With r2SCAN, we obtain for S2Se2V5 (space group C2/m) a stiffness coefficient c11 of 158 GPa, a stiffness coefficient c12 of 16.1 GPa, a stiffness coefficient c13 of 21.6 GPa, a stiffness coefficient c22 of 125 GPa, a stiffness coefficient c23 of 14.9 GPa and a stiffness coefficient c33 of 147 GPa.
With revPBE, we obtain for skutterudite CoAs3 (space group Im-3) a ΔHf of -0.23 eV/atom.
With r2SCAN, we obtain for Ca2ClFO (space group C2/m) a per-atom electron population of the occupied O(2p) states of 5.4, a mean energy of the filled oxygen 2p states measured from the valence band edge of -0.39 eV, a per-atom electron population of the occupied Cl(3p) states of 5.8, a mean energy of the filled chlorine 3p states measured from the valence band edge of -2.61 eV, a per-atom electron population of the occupied F(2p) states of 5.8 and a mean energy of the filled fluorine 2p states measured from the valence band edge of -4.07 eV.
Calculations on the (111) Ca2GaNbO6 surface (space group C2/m) (top layer 2 O, then O) with r2SCAN yield a filled surface-state position with respect to the VB maximum of 0.64 eV and a directionally averaged tensile surface stress of 0.8 N/m.
Calculations on MoTe6V2 (space group C2/m) (uniaxially strained by -1.5% along [010]) with r2SCAN (remark: doubtful) yield a density of states within about 0.2 eV of the Fermi energy of 0.359 states/eV per atom.
With r²SCAN+rVV10, we obtain for Cs2SrCu2Cl6 (space group C2/m) a modulus of the strontium nuclear quadrupole coupling e²Qq/h of 15.6 MHz, a position of the highest-frequency peak in the strontium NQR spectrum of 2.55 MHz, a Vzz(Cu) of 12.1 ×10²¹ V/m², a ηQ(Cu) of 0.02, a modulus of the copper nuclear quadrupole coupling e²Qq/h of 64.1 MHz and a position of the highest-frequency peak in the copper NQR spectrum of 32.1 MHz.
With r2SCAN, we obtain for manganese tetraboride (space group Pnnm) (temp. 300 K) (remark: metallic, and in good metals electrons carry most of the heat; the lattice part leaves out scattering by electrons, so may be too high) an electronic contribution to the thermal conductivity (WF law, PBEsol, 300 K) of 20 W/(m·K), a lattice thermal conductivity (kL) of 69 W/(m·K), a lattice thermal conductivity κl in the absence of isotopic disorder of 73 W/(m·K), a phonon thermal conductivity κph in grains of size 100 nm of 31 W/(m·K), a phonon thermal diffusivity of 21 mm²/s, an isochoric heat capacity Cv of 3.21 MJ/(m³ K) and a heat-capacity-weighted anharmonic phonon linewidth as a percentage of frequency of 0.33.
With r²SCAN+rVV10, we obtain for K6AuCl5 (space group C2/m) a ΔHf of -1.92 eV/atom.
Calculations on Ca2Ga4IrPd3 (space group P-4m2) with r2SCAN yield a Ca 3d partial density of states at the Fermi level per eV per Ca atom of 0.33, an Ir 5d partial density of states at the Fermi level per eV per Ir atom of 0.32, a Pd 4d partial density of states at the Fermi level per eV per Pd atom of 0.17, a Ga 4s partial density of states at the Fermi level per eV per Ga atom of 0.060 and a Ga 4p partial density of states at the Fermi level per eV per Ga atom of 0.45.
Calculations on C6H18Cl3InO3S3 (space group P-1) with r²SCAN+rVV10 yield an E above hull of 110 meV per atom, a cohesive energy per atom of 3.78 eV/atom and a theoretical density of 1.95 g/cc.
Experimentally, UO3 (phase not stated) has a formation enthalpy of -294 kcal/mol, or -3.187 eV/atom (298 K). With SCAN+rVV10, we obtain for uranium trioxide (space group P6/mmm) a ΔHf of -3.11 eV/atom.
Calculations on vacancy-mediated Pt self-diffusion in BPt2Y (space group P6_222) (path: the easiest) with r²SCAN on a learned potential's paths yield a diffusion barrier of 1.79 eV.
Calculations on scandium vanadate (space group P2/c) (6 GPa) with PBEsol yield a lowest ω_opt(Γ) (< 0 if imaginary) of 151.4 1/cm, an average high-frequency dielectric constant of 6.812 and an orientationally averaged refractive index in the long-wavelength limit of 2.610.
Calculations on monoclinic Al2O3(100) on trigonal SrGeTeO6(11-20) with r²SCAN+rVV10 yield a work of separation W_sep of 1.50 J m-2, a shortest nearest-neighbour distance across the interface of 1.82 Å and an interface dipole of 0.04 eV.
With HISS, we obtain for the (11-20) ordered Mg0.25Cd0.5Zn0.25Se surface (space group P3m1) (10.5 Å slab) a surface ionization potential (IP) of 6.74 eV.
With r²SCAN + SOC, we obtain for p-type carriers in ordered LiTa0.125Nb0.875O3 (space group R3) a max. power factor/τ (T = 300 K) of 13 ×10¹⁰ W/(m K² s), a max. power factor/τ (T = 600 K) of 21 ×10¹⁰ W/(m K² s) and a max. power factor/τ (T = 900 K) of 26 ×10¹⁰ W/(m K² s).
With PBEsol, we obtain for a neutral Sn-on-Si antisite (site 3 of 13) in Sn3Si13 (space group Cm) (48-atom cell, Sn-rich) a formation energy E_f of 0.18 eV.
Calculations on AgBaPuTe3 (space group Cmcm) with r²SCAN+rVV10 yield a ΔHf of -1.38 eV/atom.
With PBEsol, we obtain for ordered Ga0.875Al0.125As0.875P0.125 (space group R3m) a transverse wave speed cT in a polycrystalline solid of 2.968 km/s and a θD from elastic constants of 348.0 K.
With r²SCAN + SOC, we obtain for p-type carriers in Ca3HfN6Zr2 (space group C2/m) (remark: The undoped crystal's own electrons and holes change the coefficient by 10 μV/K or more up to 10¹⁸ per cm³ at 900 K, and the second set's often at heavier doping and lower temperature too. Those values hang on the gap, and on giving electrons and holes the same relaxation time. r2SCAN usually makes a gap too narrow. HSE06 gives these bands a gap of 1.38 eV) a Seebeck coefficient (1e+18 cm⁻³ doping, 600 K) of 564 uV/K, a Seebeck coefficient (1e+19 cm⁻³ doping, 600 K) of 369 uV/K, a Seebeck coefficient (1e+20 cm⁻³ doping, 600 K) of 188 uV/K and a Seebeck coefficient (1e+21 cm⁻³ doping, 600 K) of 76 uV/K.
With PBEsol+D3, we obtain for Cd3SSe2 (space group P3m1) a computed direct band gap of 0.451 eV.
In experiments on unstrained MgAl2O4 (cubic spinel, Fd-3m), the highest zone-centre phonon is 768 cm⁻¹ (single crystal, confocal Raman). Calculations on magnesium aluminate spinel (-3% biaxial strain parallel to (110)) with r2SCAN (remark: without LO-TO splitting) yield a top zone-centre optical mode of 813 1/cm.
With HSE06, we obtain for Hf3Te4 (space group P6_3/m) a computed band gap with SOC of 0.00 eV.
With r2SCAN, we obtain for BiHf (space group Cmcm) an imaginary part of the dielectric constant due to interband transitions at 0.5 eV of 33, an imaginary part of the dielectric constant due to interband transitions at 0.75 eV of 32, an imaginary part of the dielectric constant due to interband transitions at 1 eV of 26, an imaginary part of the dielectric constant due to interband transitions at 1.25 eV of 24, an imaginary part of the dielectric constant due to interband transitions at 1.5 eV of 26 and an imaginary part of the dielectric constant due to interband transitions at 2 eV of 22.